Q: What does r2SCAN+rVV10 give for MnYPO (No. 129)?
A: The formation energy from the elements is -2.2 eV per atom.

Q: What does r²SCAN give for NbAlBa<sub>2</sub>O<sub>6</sub> (No. 225)?
A: The maximum zone-center phonon frequency without the nonanalytic correction is 761 cm^-1, the phonon frequency ω of the strongest Raman-active mode with 120 < ω < 400 cm⁻¹ is 140 cm^-1, the scattering efficiency S of the strongest band at Raman shifts from 120 to 400 cm⁻¹ is 43.3 10⁻⁹ per cm and steradian, the total Raman dS/dΩ (non-LO modes, 120–400 cm⁻¹) is 43.3 10⁻⁹ per cm and steradian and the integrated intensity of the strongest Raman peak between 120 and 400 cm⁻¹ relative to the whole spectrum is 7 %.

Task: estimate the DFT-LDA result for a nanosheet of BN (No. 187) (2 monolayers).
Answer: energy of cleavage 0.2 J m⁻²

Task: estimate the HSE result for ThAuNTe (No. 129).
Answer: calculated VBM–CBM gap 1.3 eV

Q: What does MACE-MPA-0 (machine-learned potential) give for AlRuNi (No. 156)?
A: The minimum optical phonon frequency ω<sub>min</sub> at the Γ point (imaginary modes negative) is 116.9 cm^-1.

Q: What does GGA-PBE give for beta-SbO2 (C2/c)?
A: The formation energy from the elements is -1.3 eV per atom.
Experimentally, Sb2O4 (cervantite, Pna21) has a formation enthalpy of -907.5 kJ/mol, or -1.568 eV/atom (298.15 K).

Q: What does HSE give for AuCs (No. 62)?
A: The calculated VBM–CBM gap is 0.8 eV.
Experiment gives AuCs (Pm-3m) an optical gap of 2.6 eV (optical absorption).

Task: estimate the r²SCAN result for Bi<sub>2</sub>Ba<sub>3</sub>KH (No. 44).
Answer: ρ 5.48 g/cm^3 and cohesive energy 2.95 eV per atom